| Formula | Space group | System | Functional | Remark | Result | lab value |
|---|---|---|---|---|---|---|
| CaMg₂Rh | Pnma | - | r²SCAN | - | a-axis resistivity at room temperature 23 μΩ cm; ρ (I ∥ b) at room temperature 15 μΩ cm; resistivity parallel to c at room temperature 23 μΩ cm | - |
| KLaO₂ | P6₃/mmc | - | r²SCAN+D3(BJ)-ATM | - | theoretical band-gap energy 4.24 eV | - |
| CuAlSeTe | Cc | P substituting for Te, 1 in 10 | PET-OMAD-S (machine-learned potential) | - | energy of substitution 0.04 eV | - |
| RhSBr | F-43m | - | r²SCAN | - | average Bader charge of Rh 0.59 e; average Bader charge of S -0.23 e; average Bader charge of Br -0.36 e | - |
| Mg₅Cu₆Al | Immm | - | r²SCAN | - | real part of the dielectric function at 633 nm -11; imaginary part of the relative permittivity at 633 nm 29 | - |
| C₂HgN₂ | I-42d | shear strain of +4.5% between the [110] and [001] directions | optB88-vdW | - | theoretical lowest direct band-gap energy E_dir 5.054 eV | - |
| Sc₆SnP₂Se₃ | C2/m | - | r²SCAN | - | ε″ (interband, 0.5 eV) 26; ε″ (interband, 0.75 eV) 11; ε″ (interband, 1 eV) 9.9; ε″ (interband, 1.25 eV) 10; ε″ (interband, 1.5 eV) 11; ε″ (interband, 2 eV) 10 | - |
| MgRh2Ga | P4/mmm | - | r²SCAN | - | stiffness coefficient c11 282 GPa; stiffness coefficient c12 114 GPa; stiffness coefficient c13 105 GPa; stiffness coefficient c33 249 GPa; stiffness coefficient c44 95.7 GPa; stiffness coefficient c66 97.4 GPa | - |
| SrAu₂Zn₃ | C2/m | - | r²SCAN | - | average Bader charge of Sr 1.45 e; average Bader charge of Au -1.12 e; average Bader charge of Zn 0.26 e | - |
| PdAu₃Al | C2/m | - | r²SCAN | - | mean Bader atomic volume of palladium 17.3 Å³; mean Bader atomic volume of gold 19.6 Å³; mean Bader atomic volume of aluminum 5.8 Å³ | - |
| stannite Cu2ZnSiS4 | I-42m | S vacancy, in the growth that favours it most | r²SCAN with HSE06 band edges | - | E_form (EF at midgap) 2.22 eV | - |
| Cs₃PuNb₂O₈ | P-3m1 | - | HSE06 | - | theoretical band-gap energy 3.52 eV | - |
| ScNi₅ | Cmmm | - | r²SCAN | - | minimum Ni–Ni interatomic distance 2.42 Å; dNN(Sc–Ni) 2.56 Å | - |
| NiZnAl₂ | Fm-3m | - | r²SCAN | - | E_f -0.20 eV/atom | - |
| defect pyrochlore KNbO₃ | - | - | evGW0@PBEsol | - | theoretical largest energy gap near the Fermi level 4.011 eV; theoretical occupied-unoccupied gap 4.011 eV | - |
| Zr₂Se₃S | Pm | - | r²SCAN+rVV10 | - | bulk elastic modulus 35 GPa | - |
| La₃ONS₂ | C2/m | - | r²SCAN shifted to the HSE06 gap | - | refractive index at 589 nm nearly normal to the ab plane 2.43; index of refraction along b at a wavelength of 589 nm 2.44; refractive index at 589 nm in a direction 4° from the a axis 2.44 | - |
| C₁₀H₁₂CdN₄O₄ | P-1 | - | r²SCAN+rVV10 | - | rate of change of the band gap with pressure -50.6 meV/GPa; theoretical dE_g/d ln V 0.64 eV; theoretical hydrostatic deformation potential of the lowest direct gap (dE/d ln V) 0.53 eV; bulk modulus 12.7 GPa | - |
| Rh₅Sn₂Ge | Pbam | - | r²SCAN | - | tin electric field gradient (Vzz) 11.1 ×10²¹ V/m²; asymmetry parameter η of the Sn EFG tensor 0.29; germanium electric field gradient (Vzz) 9.11 ×10²¹ V/m²; asymmetry parameter η of the Ge EFG tensor 0.42; modulus of the germanium nuclear quadrupole coupling e²Qq/h 43.2 MHz; max. NQR freq. (Ge) 7.09 MHz | - |
| BaMoF₆ | R-3 | - | HSE06 | - | max. atomic spin moment ms 1.729 μ_B | - |
| glassy Nb–O (28.6 at.% Nb and 71.4 at.% O) | - | Bi-for-Nb substitution, site average | HSE06 | this method failed its lab check; a learned potential made the glass | (+/2−) level relative to the valence band maximum 1.91 eV; (+/2−) level's depth below the conduction band minimum 2.40 eV | - |
| SrAu | P2₁/m | - | r²SCAN | - | volume per atom 29.4 Å³/atom | volume 29.10 Å³/atom (diffraction) |
| SrNi₂F₆ | P-31m | - | r²SCAN+U | - | dNN(Ni–F) 2.01 Å; dNN(Sr–F) 2.43 Å | - |
| Ba₅Ti₂As₆ | Pbam | - | r²SCAN+rVV10 | - | per-atom electron population of the occupied Ba(5p) states 6.0; centroid of the occupied Ba 5p PDOS (E_VBM = 0) -13.25 eV; per-atom electron population of the occupied Ti(3d) states 2.7; centroid of the occupied Ti 3d PDOS (E_VBM = 0) -1.56 eV; per-atom electron population of the occupied As(4s) states 1.8; centroid of the occupied As 4s PDOS (E_VBM = 0) -9.54 eV | - |
| BaP₂TeO₈ | C2/m | - | r²SCAN | - | energy above hull (E_hull) 49 meV atom⁻¹; E_coh per atom 5.10 eV/atom; crystal density 4.21 g cm⁻³; SOC-corrected formation energy -2.277 eV/atom | - |
| C24H32CoN10O10 | P-1 | - | r²SCAN+rVV10 | - | energy above hull (E_hull) 156 meV atom⁻¹; E_coh per atom 4.81 eV/atom; crystal density 1.64 g cm⁻³ | - |
| demicheleite-(Cl) (BiSCl) | - | - | B3LYP | it relaxed far from the starting structure | volume per atom 34.1 Å³/atom | volume 25.33 Å³/atom (diffraction) |
| Pb₃Ge₅ | Amm2 | +2.25% (010) biaxial strain | PBEsol | - | lowest optical-branch frequency at the BZ center (negative for an imaginary mode) 20.73 cm-1 | - |
| NaHf₂N₃ | Cmcm | - | r²SCAN | - | effective mass of holes in the c direction 0.21 m₀; b-axis hole effective mass 0.27 m₀; mh* along a 27 m₀ | - |
| B3 BeTe | - | uniaxial strain ε = -0.75% along [110] | GFN1-xTB (tight binding) | without LO-TO splitting | maximum zone-center phonon frequency (no LO-TO splitting) 634 cm-1 | BeTe (F-43m): highest zone-centre phonon 461 cm⁻¹ (film, Raman scattering) |
| K₇Na₂LiTe | P-6m2 | - | r²SCAN | - | crystal density 1.15 g cm⁻³; signed distance to the hull of all other phases (positive above) 88 meV atom⁻¹; E_coh per atom 1.35 eV/atom; total density of states (TDOS) at EF 0.61 per eV per atom | - |
| RbSnInBr₄Cl₂ | C2 | - | r²SCAN | - | mean electronic dielectric constant ε∞ 3.173; polarization-averaged long-wavelength refractive index 1.781 | - |